First-principles data

monoclinic Ag-Sn compound Ag5Sn in C2/m, monoclinic
functional: r2SCAN
energy above hull: 21 meV/atom
cohesive energy: 2.91 eV/atom
states at Fermi level: 0.24 per eV per atom
unenhanced Sommerfeld coefficient: 3.36 mJ/(mol K²)
density: 9.98 g/cm³
formation energy with spin-orbit coupling: 0.023 eV/atom

orthorhombic La-Hf-Sn compound LaHf2Sn in Cmcm, orthorhombic
functional: r2SCAN
energy above hull: 0.0 meV/atom
cohesive energy: 5.48 eV/atom
states at Fermi level: 0.54 per eV per atom
unenhanced Sommerfeld coefficient: 5.12 mJ/(mol K²)
density: 9.30 g/cm³
formation energy with spin-orbit coupling: -0.504 eV/atom

rhombohedral Hf6NO in R-3, rhombohedral
functional: r2SCAN
isochoric heat capacity (50 K): 59.2 J/(mol K)
isochoric heat capacity (100 K): 116.8 J/(mol K)
isochoric heat capacity (200 K): 160.0 J/(mol K)
isochoric heat capacity (298 K): 177.6 J/(mol K)
isochoric heat capacity (600 K): 193.6 J/(mol K)
isochoric heat capacity (1000 K): 197.6 J/(mol K)

CaAl2La in Fm-3m
functional: r2SCAN
lowest optical phonon at the zone centre (negative if imaginary): 154.2 cm⁻¹
mean linear thermal expansion coefficient at 300 K: 13.99 10⁻⁶/K
mean Grüneisen parameter at 300 K: 1.272
heat capacity at constant pressure at 300 K: 98.12 J/(mol K)
entropy at 298.15 K: 147.44 J/(mol K)

cubic Sc-Zr-Rh-Zn compound ScZrRhZn in F-43m, cubic
functional: r2SCAN
energy above hull: 91 meV/atom
cohesive energy: 4.76 eV/atom
states at Fermi level: 0.64 per eV per atom
unenhanced Sommerfeld coefficient: 6.00 mJ/(mol K²)
density: 7.10 g/cm³

Sc3ZrAl8 in R3m
functional: r2SCAN
energy above hull: 0.0 meV/atom
cohesive energy: 4.43 eV/atom
states at Fermi level: 0.39 per eV per atom
unenhanced Sommerfeld coefficient: 11.0 mJ/(mol K²)
density: 3.43 g/cm³

monoclinic CaCuMnTe3 (calcium copper manganese telluride) in P2_1/m, monoclinic
functional: r2SCAN+rVV10
vibrational entropy (50 K): 42.6 J/(mol K)
vibrational entropy (100 K): 109.2 J/(mol K)
vibrational entropy (200 K): 199.8 J/(mol K)
vibrational entropy (298 K): 257.4 J/(mol K)
vibrational entropy (600 K): 360.0 J/(mol K)
vibrational entropy (1000 K): 436.2 J/(mol K)

monoclinic CmTa2O7 in C2/m, monoclinic
functional: r2SCAN
energy above hull: 86 meV/atom
cohesive energy: 7.02 eV/atom
states at Fermi level: 0.19 per eV per atom
unenhanced Sommerfeld coefficient: 0.53 ×10⁻⁴ k_B/K per atom
density: 9.82 g/cm³
net moment: 6 μB per formula unit

orthorhombic BaPdH4 (barium palladium hydride) in Cmcm, orthorhombic
functional: r2SCAN
energy above hull: 44 meV/atom
cohesive energy: 3.00 eV/atom
states at Fermi level: 0.25 per eV per atom
unenhanced Sommerfeld coefficient: 3.54 mJ/(mol K²)
density: 5.56 g/cm³

tetragonal Sc-Fe-Pt compound Sc4FePt3 in P4/mmm, tetragonal
functional: r2SCAN
energy above hull: 78 meV/atom
cohesive energy: 5.70 eV/atom
states at Fermi level: 0.68 per eV per atom
unenhanced Sommerfeld coefficient: 12.88 mJ/(mol K²)
density: 9.80 g/cm³
formation energy with spin-orbit coupling: -0.957 eV/atom

tetragonal Sc-Mg-Ga compound Sc2MgGa2 in P4/mbm, tetragonal
functional: r2SCAN
isochoric heat capacity (50 K): 29.5 J/(mol K)
isochoric heat capacity (100 K): 76.5 J/(mol K)
isochoric heat capacity (200 K): 109.0 J/(mol K)
isochoric heat capacity (298 K): 117.0 J/(mol K)
isochoric heat capacity (600 K): 123.0 J/(mol K)
isochoric heat capacity (1000 K): 124.0 J/(mol K)

orthorhombic iron tetraboride (FeB4)
functional: r2SCAN+DMFT at 600 K with a fixed double counting
magnetic ions' share of the states at the poorer edge of the gap by DMFT, taken as 0 if there is no gap or a wide band sets it: 0.00 %
electronic heat capacity coefficient by DMFT: 4.25 mJ/(mol K²)
observed: Sommerfeld coefficient = 10.2 mJ/(mol K²) (from the specific heat)